Computed values

alpha-Zn3P2 [P42/nmc], +2.4% uniaxial strain along [001] / r²SCAN / directionally averaged hole effective mass (harmonic mean): 0.235 m0 / energy difference ΔE with respect to the unstrained lattice: 2.352 meV atom⁻¹ / uniaxial stress σ (positive in tension): 1.914 GPa
ZrFeIrGa [F-43m, #216] / r²SCAN / calculated electronic band gap E<sub>g</sub> with SOC included: 0.00 eV
ZnIn<sub>3</sub>BiTe<sub>4</sub> [P1, #1] / HSE06 (remark: without LO-TO splitting) / highest Γ-point phonon frequency: 178 cm⁻¹
MnIr<sub>3</sub> [I4/mmm, #139] / r²SCAN / electric field gradient V<sub>zz</sub> at Mn: -0.76 ×10²¹ V/m² / electric field gradient asymmetry η at the manganese nucleus: 0.00 / Mn NQCC (absolute value): 6.06 MHz / maximum manganese nuclear quadrupole resonance (NQR) frequency: 1.82 MHz
Ti<sub>2</sub>Cl<sub>3</sub>I<sub>3</sub> [P-62m, #189], Te replacing I (Te<sub>I</sub>), 1 in 9 / HSE06+D3(BJ) / calculated E<sub>gap</sub> (HOMO-LUMO): 0.000 eV
kesterite AgCuZnSnSe<sub>4</sub>, n-type carriers / HSE06+SOC / Seebeck coefficient S at T = 600 K and doping concentration 1e+18 cm⁻³: -301 μV/K / Seebeck coefficient S at T = 600 K and doping concentration 1e+19 cm⁻³: -134 μV/K / Seebeck coefficient S at T = 600 K and doping concentration 1e+20 cm⁻³: -80 μV/K
Mg2ScMoO6 [C2/m] / PBEsol / density of states N(E) averaged over approximately E<sub>F</sub> ± 0.2 eV: 0.292 states/eV per atom / spin polarization near the Fermi level: 86.60 % / max. atomic spin moment m<sub>s</sub>: 0.804 Bohr magnetons
In<sub>4</sub>Sn<sub>3</sub>O<sub>12</sub> [P1, #1], Zr replacing In (Zr<sub>In</sub>), site 1a at 0 0 0 / HSE06 (remark: further charges may be stable) / charge-state transition level (+/0) referenced to the VBM: 2.75 eV / charge-state transition level (+/0) under the CBM: 0.00 eV
LuPSe<sub>4</sub> [P-1, #2] / r2SCAN+rVV10 / E above hull: 0.0 meV atom⁻¹ / E<sub>coh</sub>: 4.08 eV atom⁻¹ / density: 5.50 g/cm3
PbGe(PO<sub>4</sub>)<sub>2</sub> [C2/c, #15], (100) surface, terminated by a half-occupied layer of Pb over O / r²SCAN / γ<sub>surf</sub>: 0.48 J/m²
Cs<sub>3</sub>La<sub>2</sub>CeTe<sub>6</sub> [C2/m, #12] / r2SCAN+rVV10 / magnetic moment per atom: 0.08 μ_B/atom
CaSc<sub>2</sub>TiO<sub>6</sub> [R3, #146] / r²SCAN / static k value: 21.0
Zr<sub>2</sub>NbH<sub>6</sub> [Immm, #71] / r²SCAN (remark: the crystal is unstable) / energy required to liberate one H<sub>2</sub> molecule: 0.26 eV per molecule
YbNiCu4 [F-43m] / r²SCAN / electric field gradient V<sub>zz</sub> at Yb: 0.00 ×10²¹ V/m² / electric field gradient V<sub>zz</sub> at Ni: 0.00 ×10²¹ V/m² / electric field gradient V<sub>zz</sub> at Cu: -3.41 ×10²¹ V/m² / electric field gradient asymmetry η at the copper nucleus: 0.00 / Cu NQCC (absolute value): 18.2 MHz / maximum copper nuclear quadrupole resonance (NQR) frequency: 9.08 MHz
La<sub>6</sub>NO<sub>5</sub> [C2/m, #12] / r²SCAN / average volume per atom: 17.3 Å³/atom
orthorhombic calcium zirconate / PBE+D3 / average volume per atom: 12.9 Å³/atom [measured: volume 12.87 Å³/atom (diffraction)]
Bi<sub>2</sub>ZnO<sub>6</sub> [P-31m, #162], at 300 K / r²SCAN / lattice thermal conductivity: 3.6 W/m·K / k<sub>L</sub> (no isotope scattering): 3.6 W/m·K / lattice thermal conductivity at a grain size of 100 nm: 2.7 W/m·K / lattice thermal diffusivity: 1.4 mm²/s / C<sub>V</sub>: 2.60 MJ/(m³ K) / specific-heat-weighted anharmonic phonon linewidth in percent of frequency: 3.4
γ′-trinickel aluminide [Pm-3m, #221] / r²SCAN / lightness (L*): 85 / CIELAB a*: -1 / b*: 4 / CIELAB chroma C*: 4
TaFeC [P4/mmm, #123] / r²SCAN / average volume per atom: 12.1 Å³/atom
alunite (KAl<sub>3</sub>(SO<sub>4</sub>)<sub>2</sub>(OH)<sub>6</sub>) / r2SCAN shifted to the HSE06 gap / long-wavelength limit of the optical refractive index n<sub>∞</sub>: 1.58 / electronic dielectric constant: 2.51 / n(589 nm): 1.59 / birefringence Δn at long wavelengths: 0.009 / birefringence Δn at 589 nm: 0.009 / V-number: 95 [measured: size of the birefringence 0.02 (alunite, single crystal, at 589 nm)]
α-strontium cyanamide, N interstitial (N<sub>i</sub>) / HSE06 / charge-state transition level (+/0) referenced to the VBM: 2.05 eV / charge-state transition level (+/0) under the CBM: 2.79 eV / charge-state transition level (0/-) referenced to the VBM: 2.68 eV / charge-state transition level (0/-) under the CBM: 2.15 eV / charge-state transition level (-/2-) referenced to the VBM: 3.84 eV / charge-state transition level (-/2-) under the CBM: 1.00 eV
Ca<sub>2</sub>SSe [R-3m, #166] / r²SCAN / softest optical mode frequency at q = 0 (negative if unstable): 150.3 cm⁻¹ / mean κ<sub>lat</sub> (T = 300 K): 10.24 W/m·K / lattice thermal conductivity perpendicular to the c axis at 300 K: 10.38 W/m·K / κ<sub>L</sub> along the c axis at 300 K: 9.948 W/m·K / directionally averaged lattice thermal conductivity at 300 K without isotope scattering: 10.89 W/m·K
ZnBeSe<sub>2</sub> [P4<sub>1</sub>2<sub>1</sub>2, #92] / r2SCAN+rVV10 / magnetic moment per atom: 0.00 μ_B/atom
La<sub>2</sub>Ni<sub>8</sub>PtSi [Immm, #71] / HISS / calculated band gap E<sub>g</sub>: 0.00 eV